HSE06+D3 gives CS2 [Cmce] (at 0.5 GPa) (remark: doubtful: two programs disagree under rev-vdW-DF2) a lattice constant a of 6.383 Å and a lattice constant c of 9.223 Å. In the lab, CS2 (Cmce) shows a = 6.344, b = 5.524, c = 8.997 Å (single crystal, 143 K, single-crystal X-ray diffraction, on the paper's own axes).
the study of doping limits (r2SCAN+rVV10, against HSE06's band edges) predicts that Sc2GeSe4 [Fd-3m, cubic] has a n-type doping limit below the conduction-band bottom of 1.10 eV, a p-type doping limit above the valence-band top of -0.35 eV and a lower doping limit of -0.35 eV.
HSE06 hybrid DFT gives LiBa2LaTe4 [P2/m, monoclinic] a calculated band gap of 1.6 eV.
DFT-LDA gives a neutral missing lutetium atom (V_{Lu}) in LuSi2NbO8 [I-4, tetragonal] (60-atom simulation cell) a net spin moment of the cell of 3.003 μB and a largest spin moment on one atom of 0.270 μB.
HSE06 hybrid DFT gives a thin (10-10)-oriented layer of Mg5Cu (t_film ≈ 9 Å, surface ∥ parent {11-20}_hex, In replacing the outermost Mg) a work function of 4.0 eV.
r2SCAN meta-GGA predicts that LiSrSbS3 [P2_1/c, monoclinic] (for T = 300 K) has a frequency below which heat is carried in 100 nm grains (50%) of 43 cm-1 and a frequency below which heat is carried in 100 nm grains (90%) of 100 cm-1.
HSE06 hybrid DFT gives ordered NbSe0.75S0.25 [P-6m2, hexagonal] a lowest optical phonon at the zone centre (negative if imaginary) of 90.57 cm⁻¹.
r2SCAN with the gap of HSE06, with independent particles predicts that Y2AlTeSeBr3Cl2 [C2, monoclinic] has a film's extinction coefficient k at 193 nm of 1.22 and a film's refractive index n at 193 nm of 2.21.
r2SCAN meta-GGA predicts that CaNi2Ir3 [P6/mmm, hexagonal] has an interband ε2 (0.5 eV) of 91, an interband ε2 (0.75 eV) of 67, an interband ε2 (1 eV) of 61, an interband ε2 (1.25 eV) of 46, an interband ε2 (1.5 eV) of 36 and an interband ε2 (2 eV) of 28.
LAK predicts that ScPdSi [P63/mmc] (on the lattice of LaPdSi) has a density of states within about 0.2 eV of the Fermi level of 0.784 states/eV per atom.
r2SCAN meta-GGA gives Sr2Ga2Sn3 [C2/m, monoclinic] (remark: metallic, and in good metals electrons carry most of the heat) a bulk over shear modulus of 1.94, a longitudinal sound speed of 3.57 km/s, a transverse sound speed of 1.97 km/s, a mean sound speed of 2.20 km/s, a Debye temperature of 217 K and a minimum lattice thermal conductivity of 0.46 W/(m K).
TM predicts that CrPt [Pmma, orthorhombic] (remark: not the ground state; doubtful) has a calculated band gap of 0.0 eV.
r2SCAN meta-GGA gives Ce2NiO2Se2 [P-4m2, tetragonal] a site moments (Ce) of 0.55 μB, a site moments (Ni) of -0.80 μB and a site moments (Se) of -0.09 μB.
HSE06+D3(BJ) gives ZnSiSe3 [R-3] a volume of 20 Å³/atom.
r2SCAN+rVV10 predicts that fcc Pb (100) on a tetragonal SmSF (001) substrate (remark: this method failed a lab check: work of separation) has a work of separation of 0.455 J/m².
r2SCAN meta-GGA gives Y3Rh4P4 [Immm, orthorhombic] (remark: metallic, and in good metals electrons carry most of the heat) a bulk over shear modulus of 2.04, a longitudinal sound speed of 5.98 km/s, a transverse sound speed of 3.26 km/s, a mean sound speed of 3.63 km/s, a Debye temperature of 425 K and a minimum lattice thermal conductivity of 1.1 W/(m K).
r2SCAN meta-GGA predicts that Ce2(CN2)N2 [P-3m1, trigonal] (for T = 300 K) has a cubic forces at classical thermal displacements percent of harmonic of 15 and a tunnelling percent of conductivity of 2.
HSEsol gives B6PBi3Sb2 [P3m1, trigonal] (uniaxial strain ∥ [1-100]: +1.6%) a calculated band gap of 0.3 eV.
r2SCAN+rVV10 predicts that amorphous Si:H (40 at.% H, 2.170 g/cc) (remark: a learned potential made the glass) has a harmonic heat capacity (500 K) of 1.10 J/(g K) and a harmonic heat capacity (600 K) of 1.16 J/(g K).
HSE06 hybrid DFT gives Ti3SnO8 [P2/m, monoclinic] a calculated band gap of 3.5 eV.
r2SCAN meta-GGA predicts that AgBi2InSe5 [Cmc2_1, orthorhombic] has a r2SCAN gap without the coupling of 0.94 eV.
r2SCAN+rVV10 gives BaSr8As6 [R-3, rhombohedral] an electron density of states mass of 0.85 m_e, an effective density of conduction states at 300 K of 2e+19 per cm³, a distance to the next conduction band of 0.18 eV, a hole mass of 0.50 m_e, a hole density of states mass of 0.81 m_e and an effective density of valence states at 300 K of 1.8e+19 per cm³.
r2SCAN meta-GGA gives Na2MgCdCl6 [R3] an electron mass (in the ab plane) of 0.58 m_e and an electron mass (along c) of 0.47 m_e.
WC predicts that Au2NiGa [P4/mmm, tetragonal] has a calculated band gap of 0.0 eV.